DFT-HSE06 run on BiBa4Te3 [Pm-3m] finished: computed band gap = 0.0 eV
r2SCAN+rVV10 run on silicon monoselenide [Cmc2_1] finished: mean phonon frequency (Si) = 352 cm-1, mean phonon frequency (Se) = 138 cm-1
DFT-r2SCAN run on Ge3InO [Cmcm] finished: density of states within about 0.2 eV of the Fermi level = 0.375 states/eV per atom
DFT-r2SCAN run on Ag2GeS3 [Cmc2_1] finished: vibrational free energy (50 K) = 31 meV/atom, vibrational free energy (100 K) = 25 meV/atom, vibrational free energy (200 K) = 1 meV/atom, vibrational free energy (298 K) = -34 meV/atom, vibrational free energy (600 K) = -182 meV/atom, vibrational free energy (1000 K) = -436 meV/atom
DFT-r2SCAN run on Sn4Co4ScGe2 [I-42m] finished: states at the Fermi level = 0.44 per eV per atom
DFT-r2SCAN run on cubic perovskite PaKO3 finished: density = 6.39 g/cm³, energy above competing phases = -63 meV/atom, cohesive energy = 6.52 eV/atom
r2SCAN+U+rVV10 run on CsMnIn2Br5 [I4/mcm] finished: mean spins with what they induce (Mn) = 5 μB
dielectric-dependent PBE0 run on interface between amorphous Sc0.6Ti0.4O1.7 and GaN (remark: a learned potential made the glass) finished: computed insulator gap = 5.231 eV
DFT-r2SCAN run on Pt3NiB2 [Pm] (remark: metallic, and in good metals electrons carry most of the heat) finished: bulk over shear modulus = 3.34, longitudinal sound speed = 4.50 km/s, transverse sound speed = 2.08 km/s, mean sound speed = 2.34 km/s, Debye temperature = 303 K, minimum lattice thermal conductivity = 0.91 W/(m K)
DFT-r2SCAN run on Gd3NiSb3 [Imm2] finished: net magnetic moment = 0.0 μB per atom
r2SCAN+rVV10 run on orthorhombic Sr2In2O5(100)/cubic BaSnO3(100) interface finished: shortest distance across = 1.93 Å
DFT-r2SCAN run on Co5Mg2B4 [Fmmm] finished: reflectance (450 nm) = 44 %, reflectance (550 nm) = 48 %, reflectance (633 nm) = 51 %, reflectance (650 nm) = 51 %
r2SCAN+rVV10 run on Al3Zn2Pt3LiK [P4/nmm] finished: shear modulus = 22 GPa, Young's modulus = 57 GPa
DFT-HSE06 run on MoCr3La2Sr2O12 [C2/m], (11-3) facet, 4 O termination above O, from the bulk band edges finished: surface ionization energy = 5.2 eV
DFT-PBEsol run on Ba2La2Te3S [Cm] finished: density of states within about 0.4 eV of the Fermi level = 0.486 states/eV per atom, shear modulus (Hill average) = 25.56 GPa, Young's modulus (Hill average) = 65.25 GPa, highest zone-centre vibration of the computed cell = 197.9 cm⁻¹, energy of mixing from BaLaTe2 and BaLaS2 in the R-3m structure = 26.83 meV/atom, Poisson's ratio (Hill average) = 0.276
r2SCAN+rVV10 run on chalcopyrite AlInAs2 finished: hole mass (in the ab plane) = 0.49 m_e, hole mass (along c) = 0.47 m_e
DFT-HSE06 run on SnGaBiO5 [C2/c] finished: computed band gap = 3.2 eV
DFT-r2SCAN run on CoFe6Ge [R-3m] finished: bulk modulus = 169 GPa
DFT-r2SCAN run on PdBaO3 [P6_3mc] finished: computed non-polar reference's band gap = 1.79 eV
DFT-r2SCAN run on zircon-type holmium orthovanadate finished: static dielectric constant = 11 [lab value: static permittivity = 13.3 (polycrystal, microwave dielectric measurement)]
r2SCAN+rVV10 run on TiCa3Sr3S8 [R-3m] finished: gap slope with pressure = -11.7 meV/GPa, computed gap slope with log volume = 0.64 eV, computed least direct gap slope with log volume = 0.64 eV, hydrostatic bulk modulus = 54.6 GPa
r2SCAN with HSE06 band edges run on Ga2SiSe [I-42d], promethium dopant on a gallium site finished: zero phonon line (electron capture at charge +2) = 1.21 eV, relaxation energy (electron capture at charge +2) = 0.32 eV, mean phonon energy (electron capture at charge +2) = 17 meV, lower bound on the Huang Rhys factor (electron capture at charge +2) = 18.5, classical barrier to nonradiative capture (electron capture at charge +2) = 0.61 eV, emission peak if radiative (electron capture at charge +2) = 0.89 eV
DFT-r2SCAN run on Rh2BiSb [P-6m2] finished: unscreened plasma energy of free electrons = 6.24 eV, least unscreened plasma energy over polarisations = 5.33 eV, lowest plasmon = 17.10 eV, plasmonic quality −ε1/ε2 at 633 nm = 0.56, sunlight absorbed by an opaque piece = 38 %, daylight through a 10 nm film = 36 %
r2SCAN+rVV10 with HSE06 band edges run on film of CrB-type NiB(010) on orthorhombic Sr3Sn2O7(100) (remark: this method failed a lab check: a barrier's change between two metals on one substrate) finished: electron barrier = 1.43 eV, hole barrier = 2.70 eV
r2SCAN+rVV10 run on β-copper(I) iodide [P-3m1], (10-10) facet, CuI termination above CuI, from the bulk band edges finished: surface electron affinity = 3.3 eV [lab value: CuI (F-43m): surface electron affinity = 3 eV]
r2SCAN+rVV10 with HSE06 band edges run on BiOBr monolayer supported on Au(100) (remark: this method failed a lab check: a barrier's change between two contacts, against spectra) finished: hole barrier = 3.306 eV
DFT-r2SCAN run on IrZrBa2O6 [Fm-3m] finished: interband ε2 (0.5 eV) = 0.95, interband ε2 (0.75 eV) = 0.22, interband ε2 (1 eV) = 0.07, interband ε2 (1.25 eV) = 0.02, interband ε2 (1.5 eV) = 0.00, interband ε2 (2 eV) = 0.01
DFT-r2SCAN run on RuZr6N4 [Cmcm] finished: resistivity times mean free path along worst axis = 30.7 ×10⁻¹⁶ Ω m²
DFT-r2SCAN run on AlGaCaSe4 [I-4] finished: formation energy = -1.2 eV per atom
optB88-vdW run on SnGe3O6 [R3], at 1 GPa finished: lowest optical phonon at the zone centre (negative if imaginary) = 125.9 cm⁻¹
DFT-r2SCAN run on ZrSc2MgO6 [R3] finished: lowest optical phonon at the zone centre (negative if imaginary) = 195.2 cm⁻¹, mean electronic relative permittivity = 4.144, long-wavelength refractive index (mean over directions) = 2.036, birefringence (extraordinary less ordinary index) = -0.066
r2SCAN+rVV10 with HSE06 band edges run on film of face-centered cubic Al(110) on monoclinic SrAl4O7(001) (remark: this method failed a lab check: a barrier's change between two metals on one substrate) finished: electron barrier = 1.61 eV, hole barrier = 3.99 eV